The electron affinity of Ne is not positive, as its atom forms no stable anion. For Ca, the electron affinity is 2.4 kJ/mol. The electron affinity of Zr is 42 kJ/mol. Tables give the electron affinity of P as 72 kJ/mol.